Calculated properties

[PBEsol] wurtzite lithium iodide (LiI): third-law entropy at 298.15 K = 82.70 J/(mol K), n_avg (long-wavelength limit, mean over directions) = 1.814, double refraction (ne − no) = 0.012 [experimental value: LiI (Fm-3m): refractive index = 1.96 (298 K, Eu-activated); LiI (cubic, Fm-3m): standard entropy = 86.7 J/(mol K) (298 K)]
[r2SCAN, harmonic, at constant volume] delafossite CuInO2 (R-3m): harmonic heat capacity at 298 K by r2SCAN = 80.0 J/(mol K)
[r2SCAN, harmonic, at constant volume] orthorhombic lanthanum tantalum oxynitride (LaTaON2) (Pmc2_1, orthorhombic): harmonic heat capacity at 298 K by r2SCAN = 98.5 J/(mol K)
[PET-OMAD-S (machine-learned potential)] defect chalcopyrite cadmium gallium telluride (CdGa2Te4): softest optical mode frequency at q = 0 (negative if unstable) = 50.35 cm^-1, average linear CTE at 300 K = 9.856 10⁻⁶/K, mode-averaged Grüneisen parameter at T = 300 K = 0.662, isobaric heat capacity Cp at T = 300 K = 169.89 J/(mol K), third-law entropy at 298.15 K = 308.49 J/(mol K)
[PET-OMAD, anharmonic (SCPH), at 300 K (on a structure that the potential relaxed and DFT didn't)] rhombohedral CaAg2HgCl6 (R-3, rhombohedral), temperature: 300: equilibrium volume at 300 K (SCPH, MLIP) = 25.03 Å^3/atom, SCPH vibrational entropy S_vib at 300 K (MLIP) = 437 J/(mol K)
[r2SCAN, harmonic] WTeO6 (R-3), element: Te: band-edge frequency ratio f_upper/f_lower of the first phononic bandgap calculated with r2SCAN (1 if no gap exists) = 1.2, DFT-r2SCAN zero point energy = 76.1 meV per atom, entropy of lattice vibrations at 298 K at the r2SCAN level = 135.2 J/(mol K), Te phonon band center from r2SCAN = 263 cm^-1, average force constant of the Te atoms from the r2SCAN meta-GGA = 696 N/m, 1D u_rms(Te) at 0 K (r2SCAN) = 0.0267 angstrom
[PBEsol] cubic Li3AuO (Pm-3m, cubic): softest optical mode frequency at q = 0 (negative if unstable) = 156.2 cm^-1, average linear CTE at 300 K = 19.89 10⁻⁶/K, mode-averaged Grüneisen parameter at T = 300 K = 1.196, isobaric heat capacity Cp at T = 300 K = 104.70 J/(mol K), third-law entropy at 298.15 K = 119.20 J/(mol K)
[LDA] rock-salt rubidium iodide (RbI): average linear CTE at 300 K = 31.48 10⁻⁶/K, mode-averaged Grüneisen parameter at T = 300 K = 1.517, isobaric heat capacity Cp at T = 300 K = 51.58 J/(mol K), third-law entropy at 298.15 K = 113.10 J/(mol K) [experimental value: linear thermal expansion coefficient = 38 10⁻⁶/K (NaCl structure, 300 K, X-ray diffraction), Grüneisen parameter = 1.56 (NaCl structure, from thermal data), heat capacity = 53.2 J/(mol K) (298.15 K, evaluated compilation), standard entropy = 118.4 J/(mol K) (B1, 298.15 K)]
[PBEsol] cubic columbium carbide (NbC): average linear CTE at 300 K = 5.635 10⁻⁶/K, mode-averaged Grüneisen parameter at T = 300 K = 1.938, isobaric heat capacity Cp at T = 300 K = 37.54 J/(mol K), third-law entropy at 298.15 K = 35.18 J/(mol K) [experimental value: linear thermal expansion coefficient = 6.65 10⁻⁶/K (293 to 1373 K), heat capacity = 8.92 cal/(mol K) (298 K), standard entropy = 34.98 J/(mol K) (single crystal, 298 K)]
[PBE] rock-salt hafnium(III) nitride (HfN) (Fm-3m, cubic): average linear CTE at 300 K = 6.785 10⁻⁶/K, mode-averaged Grüneisen parameter at T = 300 K = 1.923, isobaric heat capacity Cp at T = 300 K = 40.90 J/(mol K), third-law entropy at 298.15 K = 46.14 J/(mol K) [experimental value: linear thermal expansion coefficient = 6.9 10⁻⁶/K (fcc), heat capacity = 40.4 J/(mol K), standard entropy = 45.2 J/(mol K) (cubic, 298 K)]
[PET-OMAD-S (machine-learned potential)] Mg2Cd (Cmcm): average linear CTE at 300 K = 29.69 10⁻⁶/K, mode-averaged Grüneisen parameter at T = 300 K = 2.003, isobaric heat capacity Cp at T = 300 K = 75.21 J/(mol K), third-law entropy at 298.15 K = 113.25 J/(mol K)
[PBEsol, quasi-harmonic to first order, at constant pressure, with the electrons' part, if any] orthorhombic LuMoC2 (Pnma, orthorhombic): isobaric heat capacity Cp at 300 K (PBEsol) = 77.2 J/(mol K)
[a learned potential, quasi-harmonic to first order, at constant pressure, on a structure that the potential relaxed and DFT didn't] tetragonal YGeB (I4_1md, tetragonal): heat capacity at constant pressure at 300 K by a learned potential = 65.1 J/(mol K)
[PBEsol] monoclinic Cu3Sc2GaO6 (C2/m, monoclinic): mean high-frequency relative permittivity = 6.102, average linear CTE at 300 K = 3.091 10⁻⁶/K, mode-averaged Grüneisen parameter at T = 300 K = 0.490, isobaric heat capacity Cp at T = 300 K = 237.0 J/(mol K), third-law entropy at 298.15 K = 268.2 J/(mol K), n_avg (long-wavelength limit, mean over directions) = 2.470
[PBEsol] tetragonal ordered Zr0.5Ti0.5C (P4/mmm, tetragonal): average linear CTE at 300 K = 6.247 10⁻⁶/K, mode-averaged Grüneisen parameter at T = 300 K = 1.709, isobaric heat capacity Cp at T = 300 K = 37.02 J/(mol K), third-law entropy at 298.15 K = 30.06 J/(mol K)
[PBEsol, harmonic] trigonal BaCd2Sb2 (P-3m1, trigonal), element: Ba: PBEsol first phonon gap edge ratio (upper/lower, 1 if gapless) = 1, PBEsol zero-point energy = 17.1 meV per atom, vibrational contribution to the entropy at T = 298 K from DFT-PBEsol = 239.0 J/(mol K), mean vibration frequency ⟨ω⟩ of barium atoms with the PBEsol functional = 80 cm^-1, average force constant of the Ba atoms from DFT-PBEsol = 57 N/m, single-axis r.m.s. vibration amplitude of barium at 0 K calculated with the PBEsol functional = 0.0419 angstrom
[PET-MAD, harmonic (on a structure that the potential relaxed and DFT didn't)] trigonal Li4ZnAl (P3m1, trigonal): upper-to-lower edge frequency ratio of the lowest phonon band gap (machine-learning potential, 1 if no gap) = 1, MLIP zero-point energy E_ZPE = 46.0 meV per atom, vibrational entropy at 298 K by a learned potential = 151.2 J/(mol K), MLIP harmonic CV(298 K) = 130.8 J/(mol K)
[PBEsol] cubic LaPb3 (Pm-3m, cubic), at a pressure of 4 GPa: softest optical mode frequency at q = 0 (negative if unstable) = 67.81 cm^-1, average linear CTE at 300 K = 13.11 10⁻⁶/K, mode-averaged Grüneisen parameter at T = 300 K = 1.894, isobaric heat capacity Cp at T = 300 K = 102.36 J/(mol K), third-law entropy at 298.15 K = 204.24 J/(mol K) [experimental value: LaPb3 (Pm-3m) at ambient pressure: linear thermal expansion coefficient = 17.7 10⁻⁶/K (298 K, thermal expansion measured between 77 and 900 K)]
[PBEsol] rhombohedral YTl (R-3m, rhombohedral): average linear CTE at 300 K = 16.01 10⁻⁶/K, mode-averaged Grüneisen parameter at T = 300 K = 1.939, isobaric heat capacity Cp at T = 300 K = 51.30 J/(mol K), third-law entropy at 298.15 K = 99.14 J/(mol K)
[PET-OMAD-S (machine-learned potential)] thortveitite (scandium pyrosilicate) (Sc2Si2O7): average linear CTE at 300 K = 1.745 10⁻⁶/K, mode-averaged Grüneisen parameter at T = 300 K = 0.345, isobaric heat capacity Cp at T = 300 K = 186.2 J/(mol K), third-law entropy at 298.15 K = 167.3 J/(mol K) [experimental value: linear thermal expansion coefficient = 5.4 10⁻⁶/K (polycrystal, 295 to 1523 K, dilatometry up to 1250 °C)]
[a learned potential, harmonic, at constant volume, on a structure that the potential relaxed and DFT didn't] tetragonal iron(III) arsenate (FeAsO4) (I4_1md, tetragonal): MLIP harmonic CV(298 K) = 104.4 J/(mol K) [experimental value: FeAsO4 (phase not stated): heat capacity = 117.05 J/(mol K) (298 K)]
[PBEsol] tetragonal Al2PN (P-4m2, tetragonal): average linear CTE at 300 K = 3.770 10⁻⁶/K, mode-averaged Grüneisen parameter at T = 300 K = 0.658, isobaric heat capacity Cp at T = 300 K = 76.12 J/(mol K), third-law entropy at 298.15 K = 67.68 J/(mol K)
[r2SCAN, harmonic] tetragonal PdAg15H2 (I4/mmm, tetragonal), element: H: band-edge frequency ratio f_upper/f_lower of the first phononic bandgap calculated with r2SCAN (1 if no gap exists) = 1.9, DFT-r2SCAN zero point energy = 31.8 meV per atom, entropy of lattice vibrations at 298 K at the r2SCAN level = 718 J/(mol K), H phonon band center from r2SCAN = 702 cm^-1, average force constant of the H atoms from the r2SCAN meta-GGA = 40 N/m, 1D u_rms(H) at 0 K (r2SCAN) = 0.1824 angstrom
[r2SCAN, quasi-harmonic to first order, at constant pressure, with the electrons' part, if any] tetragonal RbNbWO6 (P4_1, tetragonal): heat capacity at constant pressure at 300 K (r2SCAN) = 172.8 J/(mol K)
[PBEsol, harmonic, at constant volume] cubic lithium zinc antimonide (LiZnSb) (F-43m, cubic), element: Sb: constant-volume heat capacity at 298 K (PBEsol, harmonic approximation) = 70.2 J/(mol K)
[PBEsol, quasi-harmonic to first order, at constant pressure, with the electrons' part, if any] cubic copper(II) sulphide (CuS) (F-43m, cubic): isobaric heat capacity Cp at 300 K (PBEsol) = 46.4 J/(mol K) [experimental value: CuS (P63/mmc): heat capacity = 47.8 J/(mol K) (298 K)]
[PET-OMAD-S (machine-learned potential)] A15 Ta3Au: softest optical mode frequency at q = 0 (negative if unstable) = 71.58 cm^-1, average linear CTE at 300 K = 8.018 10⁻⁶/K, mode-averaged Grüneisen parameter at T = 300 K = 2.013, isobaric heat capacity Cp at T = 300 K = 98.60 J/(mol K), third-law entropy at 298.15 K = 168.20 J/(mol K)
[PBEsol, harmonic] MoCuBeB2 (I-4m2): PBEsol first phonon gap edge ratio (upper/lower, 1 if gapless) = 1.24, PBEsol zero-point energy = 75.2 meV per atom, vibrational contribution to the entropy at T = 298 K from DFT-PBEsol = 82.0 J/(mol K)
[PET-OMAD-S (machine-learned potential)] C15 Laves phase BaPd2: softest optical mode frequency at q = 0 (negative if unstable) = 83.44 cm^-1, average linear CTE at 300 K = 14.35 10⁻⁶/K, mode-averaged Grüneisen parameter at T = 300 K = 1.784, isobaric heat capacity Cp at T = 300 K = 74.85 J/(mol K), third-law entropy at 298.15 K = 132.48 J/(mol K)
[PBEsol] CsCl-type TiRu: average linear CTE at 300 K = 6.390 10⁻⁶/K, mode-averaged Grüneisen parameter at T = 300 K = 1.671, isobaric heat capacity Cp at T = 300 K = 46.16 J/(mol K), third-law entropy at 298.15 K = 52.26 J/(mol K)
[r2SCAN+D4, quasi-harmonic to first order, at constant pressure] trigonal BiAl2Te2 (P-3m1, trigonal): heat capacity at constant pressure at 300 K (r2SCAN) = 117.0 J/(mol K)
[PBEsol] Cr3Si-type Ti3Hg: softest optical mode frequency at q = 0 (negative if unstable) = 93.48 cm^-1, average linear CTE at 300 K = 9.759 10⁻⁶/K, mode-averaged Grüneisen parameter at T = 300 K = 1.640, isobaric heat capacity Cp at T = 300 K = 97.04 J/(mol K), third-law entropy at 298.15 K = 125.80 J/(mol K)